DFT results

- PbCdSn2Se4 in P2/m, +1.6% biaxial strain in the (001) plane, other dimensions held: PET-OMAD-S (machine-learned potential) lowest optical-branch frequency at the BZ center (negative for an imaginary mode) 27.38 1/cm
- orthorhombic Mg2Zr3PdPt2Al in Amm2, orthorhombic: r²SCAN elastic stiffness constant C11 155 GPa, elastic stiffness constant C12 110 GPa, elastic stiffness constant C13 118 GPa, elastic stiffness constant C22 195 GPa, elastic stiffness constant C23 88.9 GPa, elastic stiffness constant C33 180 GPa
- monoclinic Cs2Cr4O13 in P21/c, monoclinic: r²SCAN E_above_hull 18 meV/atom, cohesion energy 4.64 eV per atom, mass density 3.30 g cm⁻³
- trigonal Tl3Mg2VF9 in P-3m1, trigonal: r2SCAN+U magnetic moment per atom 0.2 Bohr magnetons per atom
- tetragonal CaTaIr2Al in I-4m2, tetragonal: r²SCAN reflectance at 450 nm 48 %, reflectance at 550 nm 44 %, reflectance at 633 nm 44 %, reflectance at 650 nm 43 %
- orthorhombic lead tetraborate (PbB4O7) in Pmn21, orthorhombic: HSE06 electronic contribution to the dielectric constant 3.60, index of refraction (n) 1.90, birefringence magnitude 0.007, reflectance in the transparent region below the gap 0.096, high-frequency polarizability α_∞ 11.4 Å³ per formula unit [expt.: refractive index 1.915 (at 589 nm, lower of two listed indices)]
- cubic Ta3AlC4 in Pm-3m, cubic: r²SCAN mean atomic volume 11 Å³/atom
- orthorhombic Zr2Co in Immm, orthorhombic: r²SCAN Zr 4d projected DOS at the Fermi level (states/eV per Zr atom) 0.88, Co 3d projected DOS at the Fermi level (states/eV per Co atom) 0.64
- VRhZn in P4/nmm: optPBE-vdW density of states within about 0.4 eV of the Fermi energy 0.716 states/eV per atom
- orthorhombic Ag2CdSiS2Se2 in Fmm2, orthorhombic: HSE06 (remark: without LO-TO splitting) maximum zone-center phonon frequency (no LO-TO splitting) 478 1/cm
- monoclinic ZrTiTe4 in C2/m, monoclinic, at a pressure of 1 GPa: r2SCAN+D3(BJ) distance from Ti to its farthest first-shell neighbor 2.785 Å, ΔV/V -3.185 %
- cubic Sc4Ir7Si6 in Im-3m, cubic: r²SCAN average on-site IFC (Sc) 116 N/m, average on-site IFC (Ir) 243 N/m, average on-site IFC (Si) 190 N/m
- trigonal Sr2LaY2Se4I2 in P3m1, trigonal: r2SCAN+rVV10 mass density 5.29 g cm⁻³, decomposition energy ΔE_d (compound minus competing phases) 54 meV/atom, cohesion energy 4.84 eV per atom, N(E_F) 0.39 per eV per atom
- orthorhombic C5HF4N in Pnma, orthorhombic: r2SCAN+rVV10 average on-site IFC (C) 808 N/m, average on-site IFC (H) 231 N/m, average on-site IFC (N) 653 N/m, average on-site IFC (F) 262 N/m
- rhombohedral TaRe3S4Te4 in R3m, rhombohedral, P substituting for Te (PTe) (next to 3 Re), 1/16 substitution: r²SCAN lattice parameter a 7.074 Å, c 18.43 Å, avg. dopant–NN distance (3 neighbors) 2.504 Å, ΔV_atom/V_atom -0.737 %
- crystalline WZrC2/a-HfO2, with 4.5 interfacial O atoms per nm²: r²SCAN (remark: a learned potential made the glass; this method failed its lab check) effective work function 3.817 eV
- GeSi2 in P-3m1: r²SCAN lowest optical-branch frequency at the BZ center (negative for an imaginary mode) 79.81 1/cm, average κ_L at room temperature 78.67 W/(m K), basal-plane (⊥ c) lattice thermal conductivity at room temperature 86.56 W/(m K), lattice thermal conductivity in the c direction at room temperature 62.88 W/(m K), mean phonon thermal conductivity κ_ph at room temperature, excluding phonon-isotope scattering 91.35 W/(m K)
- orthorhombic indium tantalate (InTaO4) in Cmmm, orthorhombic: PBEsol mean atomic volume 12 Å³/atom [expt.: InTaO4 (P2/c): volume 11.98 Å³/atom (diffraction)]
- TaN(100) [Fm-3m]/SrHBr(001) [P4/nmm]: r2SCAN+rVV10 minimum atom–atom distance between film and substrate 3.07 Å, interface dipole barrier 1.10 eV
- orthorhombic Rb2ZnH4 in Pnma, orthorhombic, Sr substituting for Rb (SrRb), Wyckoff position 4c at (0.02, 0.25, 0.18), chemical potentials set by the host's decomposition phases: r2SCAN with HSE06 band edges defect formation energy at mid-gap 0.77 eV
- Fe3CoGe2 in P3m1: r2SCAN+rVV10 largest atomic magnetic moment 2.91 μB, magnetic polarization J 1.35 T, abs((N_↑ − N_↓)/(N_↑ + N_↓)) at E_F 17 %, lowest energy among non-FM spin configurations, referenced to FM 46 meV per magnetic atom
- monoclinic AgInAl4Se8 in C2, monoclinic: r2SCAN+rVV10 (remark: without LO-TO splitting) maximum zone-center phonon frequency (no LO-TO splitting) 402 1/cm
- tetragonal Na2AgNbSe4 in I-42m, tetragonal: r²SCAN number of electrons in occupied 4d states per Ag atom 9.8, VBM-referenced center of mass of the occupied Ag 4d partial DOS -3.49 eV, number of electrons in occupied 4d states per Nb atom 3.9, number of electrons in occupied 4p states per Se atom 4.7, VBM-referenced center of mass of the occupied Se 4p partial DOS -2.39 eV
- Sr4Mg6F19 in I23: r²SCAN abs(C_Q) for Mg 4.05 MHz, highest zero-field quadrupole resonance frequency of the Mg nuclei 1.19 MHz
- rhombohedral CsNi(SeO4)2 in R-3, rhombohedral: r2SCAN+U number of electrons in occupied 2p states per O atom 4.9, VBM-referenced center of mass of the occupied O 2p partial DOS -2.36 eV
- rhombohedral GeSn6C in R3m, rhombohedral, at a pressure of 4 GPa: MS0 density of states within about 0.2 eV of the Fermi energy 0.298 states/eV per atom
- rhombohedral Pb3Cd2S3Te2 in R3m, rhombohedral, +3% [1-100] uniaxial strain: r²SCAN reciprocal of the direction-averaged inverse hole effective mass 0.494 mₑ, strain-induced change in total energy 1.973 meV/atom, stress along the uniaxial loading direction (positive for tension) 0.483 GPa
- orthorhombic BaPdZn2Ga in Imm2, orthorhombic: r²SCAN ε″ (interband, 0.5 eV) 45, ε″ (interband, 0.75 eV) 33, ε″ (interband, 1 eV) 39, ε″ (interband, 1.25 eV) 34, ε″ (interband, 1.5 eV) 22, ε″ (interband, 2 eV) 12
- monoclinic Pb3ZrTi2O9 in Cm, monoclinic, Tl substituting for Pb (TlPb), Wyckoff position 2a (0.33, 0, 0.33): r2SCAN with HSE06 band edges (remark: further charges may be stable) ε(-1/+1) − E_v 0.57 eV, E_c − ε(-1/+1) 2.81 eV
- orthorhombic Ca4BiAsN in Cmcm, orthorhombic: r2SCAN+rVV10 ⟨V_Bader⟩(Ca) 14.4 Å³, ⟨V_Bader⟩(Bi) 51.9 Å³, ⟨V_Bader⟩(As) 46.2 Å³, ⟨V_Bader⟩(N) 18.4 Å³
- orthorhombic NaCa2Ga2N2F in Cmcm, orthorhombic: r²SCAN incompressibility 71 GPa
- cubic Y2PtAg in Fm-3m, cubic: r²SCAN ε″ (interband, 3 eV) 4.9, ε″ (interband, 5 eV) 9.8